DFT results

tetragonal GdFeCoSi2 (I-4m2, tetragonal) was studied in r²SCAN, where its average interband contribution to Im(ε) in the 800–2500 nm range equals 24.

triclinic KLi2P9 (P1, triclinic) was studied in HSE, where its mean atomic volume equals 25.2 Å³/atom.

Within an optimally tuned hybrid (PBE-based, with a spin-orbit correction), triclinic BaGa2GeSe6 (P1, triclinic) is found to have a calculated direct–fundamental bandgap difference (optimally tuned hybrid functional) of 0.00 eV.

Within HSE, LiVF3 (P6322) is found to have a calculated minimum direct band gap of 4.81 eV.

tetragonal NbPd6Bi (P4/mmm, tetragonal) was studied in r²SCAN, where its position of the reflectivity dip equals 480 nm and its dip reflectivity R_dip equals 57 %.

orthorhombic CsAgI2 (Cmcm, orthorhombic) was studied in r²SCAN, where its crystal density equals 4.93 g/cm^3, its ΔE vs. competing phases equals 18 meV/atom and its cohesive energy of the solid equals 2.57 eV per atom.

Within r2SCAN+U, monoclinic GeV3O9 (Cc, monoclinic) is found to have a mean atomic volume of 14.6 Å³/atom.

MgNiP2O7 (P-1) (at 600 K) was studied in r2SCAN+U, where its phononic part of the thermal conductivity equals 3.1 W/m-K, its lattice thermal conductivity κ_pure of isotopically pure material equals 3.2 W/m-K, its lattice thermal conductivity κL for 100 nm grains equals 2.7 W/m-K, its phonon thermal diffusivity Dph equals 0.95 mm²/s, its isochoric heat capacity per unit volume equals 3.30 MJ/(m³ K) and its anharmonic linewidth/frequency (heat-capacity-weighted, %) equals 3.9.

tetragonal Ta3Mo2Pt (P4/mmm, tetragonal) was studied in r²SCAN, where its Ta 5d orbital occupancy per atom equals 3.8, its barycentre of the filled part of the Ta 5d band referenced to the Fermi energy equals -2.66 eV, its Mo 4d orbital occupancy per atom equals 5.4, its barycentre of the filled part of the Mo 4d band referenced to the Fermi energy equals -2.27 eV, its Pt 5d orbital occupancy per atom equals 8.8 and its barycentre of the filled part of the Pt 5d band referenced to the Fermi energy equals -4.48 eV.

tetragonal ZnSiAs2(100) with a tetragonal AlInP2(001) [zincblende (100)] overlayer, fit 4 was studied in r2SCAN+rVV10 with dielectric-dependent hybrid r2SCAN band edges (remark: not checked against measurements), where its VBO (AlInP2 − ZnSiAs2) equals -0.60 eV and its CBO (AlInP2 − ZnSiAs2) equals 0.00 eV.

orthorhombic Cs2NbTe3 (Cmcm, orthorhombic) was studied in r2SCAN+rVV10, where its Te 5p orbital occupancy per atom equals 4.7 and its VBM-referenced center of mass of the occupied Te 5p partial DOS equals -2.26 eV.

Y6FeSb2 (P-62m) was studied in PBEsol+DMFT at 600 K with a fixed double counting, where its minimum of the magnetic-ion character at the VBM and at the CBM (DMFT, 0 if gapless or if the gap is set by a wide band) equals 0.00 % and its site-averaged persistent magnetic moment μ_Fe in DMFT equals 0.67 Bohr magnetons.

Within r²SCAN, KC3O4N3 (C2/m) is found to have a bulk modulus B0 of 22 GPa.

monoclinic Rb3GaF6 (P21/c, monoclinic) was studied in r²SCAN, where its calculated Eg equals 6.89 eV.

orthorhombic Sc3Al4 (Immm, orthorhombic) was studied in r²SCAN, where its position of the reflectivity dip equals 400 nm and its dip reflectivity R_dip equals 43 %.

rocksalt YSb was studied in r2SCAN+rVV10, where its formation energy per atom equals -1.41 eV per atom. When it is measured, the formation enthalpy is -249.3 kJ/mol, or -1.292 eV/atom (powder, high-temperature direct synthesis calorimetry).

Within r²SCAN, tetragonal TiPd9Sn2 (P4/mmm, tetragonal) is found to have a density of states at the Fermi energy of 0.20 per eV per atom.

Conduction electrons in trigonal BiAlTeO6 (P312, trigonal) was studied in HSE06 + SOC, where its peak relaxation-time-normalized power factor at 300 K equals 4.9 ×10¹⁰ W/(m K² s), its peak relaxation-time-normalized power factor at 600 K equals 16 ×10¹⁰ W/(m K² s) and its peak relaxation-time-normalized power factor at 900 K equals 28 ×10¹⁰ W/(m K² s).

orthorhombic NaAlSeS (I212121, orthorhombic) was studied in HSE, where its calculated Eg equals 4.17 eV.

Neutral interstitial Ta in trigonal Ta3NbW2C3 (P3m1, trigonal) (36-atom cell) was studied in GGA-PBEsol, where its DOS within ~0.4 eV of EF equals 0.378 states/eV per atom.

Within r2SCAN + SOC, conduction electrons in monoclinic BaAs2 (Pc, monoclinic) (remark: The undoped crystal's own electrons and holes change the coefficient by 10 μV/K or more up to 10¹⁸ per cm³ at 600 K and up to 10¹⁹ at 900 K, and the second set's often at heavier doping and lower temperature too. Those values hang on the gap, and on giving electrons and holes the same relaxation time. r2SCAN usually makes a gap too narrow. HSE06 gives these bands a gap of 0.82 eV) is found to have a peak relaxation-time-normalized power factor at 300 K of 5.8 ×10¹⁰ W/(m K² s), a peak relaxation-time-normalized power factor at 600 K of 15 ×10¹⁰ W/(m K² s) and a peak relaxation-time-normalized power factor at 900 K of 22 ×10¹⁰ W/(m K² s).

Within PET-MAD-S 1.6 (machine-learned potential), BaP2O6 (P-31m) is found to have a lowest zone-centre optic mode frequency (negative when imaginary) of 134.8 cm⁻¹.

Within r²SCAN, the random-alloy phase of Zr0.75Y0.25B12 (Fm-3m, cubic) is found to have a formation energy per atom of -0.24 eV per atom.

Within r²SCAN, monoclinic Ag2MgSiSe3S (Cm, monoclinic) is found to have a formation energy per atom of -0.64 eV per atom.